{"formula": "Sc2FeSn2", "sg": "C2/m, no. 12", "xc": "DFT (r2SCAN)", "largest sphere-integrated spin magnetisation [Bohr magnetons]": 2.55}
{"formula": "CoPd2Pt9", "sg": "P4/mmm", "xc": "DFT (r2SCAN)", "largest sphere-integrated spin magnetisation [Bohr magnetons]": 2.34}
{"formula": "trirutile Cr2WO6", "expt.": "ordered moment = 2.14 μB (for Cr, 4.2 K)", "xc": "r2SCAN+U", "largest sphere-integrated spin magnetisation [Bohr magnetons]": 2.40, "energy change from the most favourable altermagnetic order to the most favourable competing order [meV per magnetic atom]": -15}
{"formula": "BiFeO4", "sg": "Cmmm, no. 65", "xc": "r2SCAN+U", "largest sphere-integrated spin magnetisation [Bohr magnetons]": 4.00}
{"formula": "Ra2SrRuO6", "sg": "Fm-3m, no. 225", "xc": "DFT (r2SCAN)", "largest sphere-integrated spin magnetisation [Bohr magnetons]": 1.06}
{"formula": "V2IrPd", "sg": "P4/mmm, no. 123", "xc": "DFT (r2SCAN)", "largest sphere-integrated spin magnetisation [Bohr magnetons]": 0.84}
{"formula": "Ti4Zn3Sn", "sg": "Pmma, no. 51", "xc": "DFT (r2SCAN)", "largest sphere-integrated spin magnetisation [Bohr magnetons]": 0.78, "energy change from the most favourable altermagnetic order to the most favourable competing order [meV per magnetic atom]": -18}
{"formula": "LaRhF7", "sg": "P21/c", "xc": "DFT (r2SCAN)", "largest sphere-integrated spin magnetisation [Bohr magnetons]": 0.58, "energy change from the most favourable altermagnetic order to the most favourable competing order [meV per magnetic atom]": -2.3}
{"formula": "CrGeSe3", "sg": "P21/m", "xc": "r2SCAN+rVV10", "largest sphere-integrated spin magnetisation [Bohr magnetons]": 2.88}
{"formula": "Ti2CrPt2CuAl2", "sg": "P-4m2, no. 115", "xc": "DFT (r2SCAN)", "largest sphere-integrated spin magnetisation [Bohr magnetons]": 0.46}
{"formula": "YTiIrO6", "sg": "C2/c", "xc": "DFT (r2SCAN)", "largest sphere-integrated spin magnetisation [Bohr magnetons]": 0.81}
{"formula": "Ti4PtZn3", "sg": "Pmma, no. 51", "xc": "DFT (r2SCAN)", "largest sphere-integrated spin magnetisation [Bohr magnetons]": 0.74, "energy change from the most favourable altermagnetic order to the most favourable competing order [meV per magnetic atom]": -32}
{"formula": "EuAl2Ge", "sg": "Pnma, no. 62", "xc": "DFT (r2SCAN)", "largest sphere-integrated spin magnetisation [Bohr magnetons]": 6.82, "energy change from the most favourable altermagnetic order to the most favourable competing order [meV per magnetic atom]": -8.3}
{"formula": "AgCrIrO6", "sg": "P-31c, no. 163", "xc": "DFT (r2SCAN)", "largest sphere-integrated spin magnetisation [Bohr magnetons]": 1.55}
{"formula": "Sr2Cu2GaAlO7", "sg": "Ima2, no. 46", "xc": "r2SCAN+U", "largest sphere-integrated spin magnetisation [Bohr magnetons]": 0.62, "mean spin splitting ⟨ΔEs⟩ of the filled bands (topmost 1 eV) [eV]": 0.017, "average spin splitting within 1 eV above the conduction band minimum [eV]": 0.012, "energy change from the most favourable altermagnetic order to the most favourable competing order [meV per magnetic atom]": 0.0}
{"formula": "RbMnO2", "sg": "P-1, no. 2", "xc": "r2SCAN+U", "largest sphere-integrated spin magnetisation [Bohr magnetons]": 3.24}
{"formula": "Ni2IrPt", "sg": "P4/mmm", "xc": "DFT (r2SCAN)", "largest sphere-integrated spin magnetisation [Bohr magnetons]": 0.81}
{"formula": "NaCrP2S6", "sg": "P21/c", "xc": "DFT (r2SCAN)", "largest sphere-integrated spin magnetisation [Bohr magnetons]": 2.70, "energy change from the most favourable altermagnetic order to the most favourable competing order [meV per magnetic atom]": -32}
{"formula": "AgCuMgF6", "sg": "C2/c, no. 15", "xc": "r2SCAN+U", "largest sphere-integrated spin magnetisation [Bohr magnetons]": 0.82, "energy change from the most favourable altermagnetic order to the most favourable competing order [meV per magnetic atom]": -8.6}
{"formula": "Ruddlesden–Popper SrLa2Fe2O7", "sg": "I4/mmm, no. 139", "xc": "r2SCAN+U", "largest sphere-integrated spin magnetisation [Bohr magnetons]": 3.84}
{"formula": "Sc5Co2Sn", "sg": "I4/mcm, no. 140", "xc": "DFT (r2SCAN)", "largest sphere-integrated spin magnetisation [Bohr magnetons]": 1.04, "energy change from the most favourable altermagnetic order to the most favourable competing order [meV per magnetic atom]": -18}
{"formula": "double perovskite Sr2ScOsO6", "expt.": "ordered moment = 1.6 μB (powder, for Os, neutron diffraction)", "xc": "DFT (r2SCAN)", "largest sphere-integrated spin magnetisation [Bohr magnetons]": 1.32, "mean spin splitting ⟨ΔEs⟩ of the filled bands (topmost 1 eV) [eV]": 0.006, "average spin splitting within 1 eV above the conduction band minimum [eV]": 0.005, "energy change from the most favourable altermagnetic order to the most favourable competing order [meV per magnetic atom]": -3.0}
{"formula": "Fe2MnGa", "sg": "I4/mmm, no. 139", "xc": "DFT (r2SCAN)", "largest sphere-integrated spin magnetisation [Bohr magnetons]": 3.50}
{"formula": "CrAu4Zn3", "sg": "R-3m, no. 166", "xc": "DFT (r2SCAN)", "largest sphere-integrated spin magnetisation [Bohr magnetons]": 3.72}